Computed values

Calculations on ordered RbNaSe0.5S0.5 in No. 99 with r2SCAN+rVV10 shifted to the HSE06 gap yield an index of refraction at 589 nm for light polarized perpendicular to the c-axis of 1.96 and an index of refraction along c at a wavelength of 589 nm of 1.99. Calculations on KBaFe2Br8 in No. 1 with r2SCAN+U+rVV10 shifted to the HSE06 gap yield a refractive index n at 37° from [100] (λ = 589 nm) of 1.93, a n (λ = 589 nm, E at 51° to b) of 1.97 and a refractive index at 21° from [001] at a wavelength of 589 nm of 2.02. Calculations on Cs2BaCeSe4 in No. 10 with r2SCAN+rVV10 shifted to the HSE06 gap yield a refractive index at 34° from [001] at a wavelength of 589 nm of 2.51, a n (E ∥ b, λ = 589 nm) of 2.68 and a refractive index n at 17° from [100] (λ = 589 nm) of 2.97. With r2SCAN+rVV10 shifted to the HSE06 gap, we obtain for As2TeSeI2 in No. 6 a refractive index at 19° from [001] at a wavelength of 589 nm of 3.95, a refractive index n at 18° from [100] (λ = 589 nm) of 4.83 and a n (E ∥ b, λ = 589 nm) of 6.41. Calculations on HgRuF5 in C2/c with r2SCAN+rVV10 shifted to the HSE06 gap yield a n (λ = 589 nm, E at 6° to b) of 1.94, a refractive index at 13° from [001] at a wavelength of 589 nm of 2.23 and a refractive index n at 25° from [100] (λ = 589 nm) of 3.17. With r2SCAN+rVV10 shifted to the HSE06 gap, we obtain for IrSCl in No. 156 an index of refraction at 589 nm for light polarized perpendicular to the c-axis of 3.35 and an index of refraction along c at a wavelength of 589 nm of 2.61. Calculations on SrPbTe2 in No. 166 with r2SCAN+rVV10 shifted to the HSE06 gap yield an index of refraction at 589 nm for light polarized perpendicular to the c-axis of 3.58 and an index of refraction along c at a wavelength of 589 nm of 3.40. With r2SCAN+U shifted to the HSE06 gap, we obtain for Zn2Mn(AsO4)2 in No. 2 a refractive index at 21° from [001] at a wavelength of 589 nm of 1.81, a n (λ = 589 nm, E at 20° to b) of 1.85 and a refractive index n at 50° from [100] (λ = 589 nm) of 1.86. Calculations on C14H8ClCuN4 in No. 13 with r2SCAN+rVV10 shifted to the HSE06 gap yield a refractive index n at 29° from [100] (λ = 589 nm) of 1.65, a refractive index at 26° from [001] at a wavelength of 589 nm of 2.35 and a n (E ∥ b, λ = 589 nm) of 2.80. Calculations on SrPaCl6 in C2/m with r2SCAN+rVV10 shifted to the HSE06 gap yield a n (E ∥ b, λ = 589 nm) of 1.68, a refractive index at 28° from [001] at a wavelength of 589 nm of 1.71 and a refractive index n at 43° from [100] (λ = 589 nm) of 1.72. With r2SCAN+rVV10 shifted to the HSE06 gap, we obtain for antimony monohydride (SbH) in No. 12 a refractive index at 589 nm normal to the ab plane of 2.43, a n (E ∥ b, λ = 589 nm) of 3.75 and an index of refraction along a at a wavelength of 589 nm of 3.79. Calculations on Rb3Y2PuTe6 in No. 12 with r2SCAN+rVV10 shifted to the HSE06 gap yield a refractive index at 589 nm nearly normal to the ab plane of 2.37, a n (λ = 589 nm, E at 32° to b) of 2.62 and a refractive index n at 32° from [100] (λ = 589 nm) of 2.63. With r2SCAN+rVV10 shifted to the HSE06 gap, we obtain for Rb2PbNpS4 in P2/m a refractive index at 589 nm normal to the ab plane of 2.33, a n (E ∥ b, λ = 589 nm) of 2.65 and an index of refraction along a at a wavelength of 589 nm of 2.70. With r2SCAN shifted to the HSE06 gap, we obtain for Cs2Mo5O16 in No. 15 a n (E ∥ b, λ = 589 nm) of 2.10, a refractive index n at 6° from [100] (λ = 589 nm) of 2.12 and a refractive index at 589 nm nearly normal to the ab plane of 2.15. With r2SCAN shifted to the HSE06 gap + SOC, we obtain for BiICl4 in No. 15 a refractive index at 38° from [001] at a wavelength of 589 nm of 2.15, a n (E ∥ b, λ = 589 nm) of 2.16 and a refractive index n at 41° from [100] (λ = 589 nm) of 2.61. Calculations on SrInI2Br in No. 63 with r2SCAN+rVV10 shifted to the HSE06 gap yield an index of refraction along a at a wavelength of 589 nm of 2.19, a n (E ∥ b, λ = 589 nm) of 2.17 and an index of refraction along c at a wavelength of 589 nm of 2.21. Calculations on TaSb3O8 in No. 7 with r2SCAN shifted to the HSE06 gap yield an index of refraction along a at a wavelength of 589 nm of 2.18, a refractive index at 589 nm normal to the ab plane of 2.27 and a n (E ∥ b, λ = 589 nm) of 2.30. Calculations on NaGa2I3 in No. 139 with r2SCAN+rVV10 shifted to the HSE06 gap yield an index of refraction at 589 nm for light polarized perpendicular to the c-axis of 3.03 and an index of refraction along c at a wavelength of 589 nm of 2.71. With r2SCAN shifted to the HSE06 gap, we obtain for Cs2CrO4 in Pnma an index of refraction along a at a wavelength of 589 nm of 1.87, a n (E ∥ b, λ = 589 nm) of 1.87 and an index of refraction along c at a wavelength of 589 nm of 1.86. When it is measured, the refractive index is 1.753 (powder, at 589 nm, middle principal value, grain immersion in white light). With r2SCAN+U shifted to the HSE06 gap, we obtain for CaFeV(P2O7)2 in No. 1 a n (λ = 589 nm, E at 47° to b) of 1.71, a refractive index at 32° from [001] at a wavelength of 589 nm of 1.77 and a refractive index n at 40° from [100] (λ = 589 nm) of 1.79. With r2SCAN+rVV10 shifted to the HSE06 gap, we obtain for C10H11BrClNO3 in No. 4 a refractive index n at 35° from [100] (λ = 589 nm) of 1.60, a n (E ∥ b, λ = 589 nm) of 1.80 and a refractive index at 33° from [001] at a wavelength of 589 nm of 1.90. With r2SCAN+U shifted to the HSE06 gap, we obtain for MnGaNbO6 in No. 102 an index of refraction at 589 nm for light polarized perpendicular to the c-axis of 2.49 and an index of refraction along c at a wavelength of 589 nm of 2.63. With r2SCAN+U shifted to the HSE06 gap, we obtain for SrCa3Mn2O8 in P4mm an index of refraction at 589 nm for light polarized perpendicular to the c-axis of 2.33 and an index of refraction along c at a wavelength of 589 nm of 2.32. With r2SCAN shifted to the HSE06 gap, we obtain for Ba2Cu3O6 in No. 10 a refractive index at 589 nm nearly normal to the ab plane of 2.17, a n (E ∥ b, λ = 589 nm) of 1.94 and a refractive index n at 8° from [100] (λ = 589 nm) of 4.85. Calculations on Cs2AgCl7 in No. 139 with r2SCAN+rVV10 shifted to the HSE06 gap yield an index of refraction at 589 nm for light polarized perpendicular to the c-axis of 3.51 and an index of refraction along c at a wavelength of 589 nm of 2.51. With r2SCAN+U shifted to the HSE06 gap, we obtain for CeMo2SbO9 in No. 15 a n (E ∥ b, λ = 589 nm) of 1.99, a refractive index at 589 nm nearly normal to the ab plane of 2.00 and a refractive index n at 9° from [100] (λ = 589 nm) of 2.03. With r2SCAN+rVV10 shifted to the HSE06 gap, we obtain for C15H13BrO4 in No. 2 a n (λ = 589 nm, E at 31° to b) of 1.63, a refractive index n at 31° from [100] (λ = 589 nm) of 1.77 and a refractive index at 43° from [001] at a wavelength of 589 nm of 1.91. With r2SCAN+rVV10 shifted to the HSE06 gap, we obtain for CsNaCeS3 in No. 11 a refractive index n at 21° from [100] (λ = 589 nm) of 2.21, a refractive index at 38° from [001] at a wavelength of 589 nm of 2.51 and a n (E ∥ b, λ = 589 nm) of 2.55. Calculations on Sr2Ag2F7 in No. 12 with r2SCAN shifted to the HSE06 gap yield a refractive index n at 27° from [100] (λ = 589 nm) of 0.34, a refractive index at 40° from [001] at a wavelength of 589 nm of 1.50 and a n (λ = 589 nm, E at 9° to b) of 1.63. Calculations on zirconia (ZrO2) in No. 12 with r2SCAN shifted to the HSE06 gap yield a RI (589 nm, ⊥ bc plane) of 1.92, an index of refraction along c at a wavelength of 589 nm of 1.98 and a n (E ∥ b, λ = 589 nm) of 2.00. Experimentally, ZrO2 (phase not stated) has a refractive index of 2.2 (at 633 nm) and a refractive index of 2.13. With r2SCAN+rVV10 shifted to the HSE06 gap, we obtain for Ag2HgICl3 in No. 8 a n (E ∥ b, λ = 589 nm) of 2.16, a refractive index at 46° from [001] at a wavelength of 589 nm of 2.21 and a refractive index n at 24° from [100] (λ = 589 nm) of 2.50. With r2SCAN+rVV10 shifted to the HSE06 gap, we obtain for In(NH3)2F3 in No. 12 a refractive index at 17° from [001] at a wavelength of 589 nm of 1.50, a n (E ∥ b, λ = 589 nm) of 1.50 and a refractive index n at 23° from [100] (λ = 589 nm) of 1.52.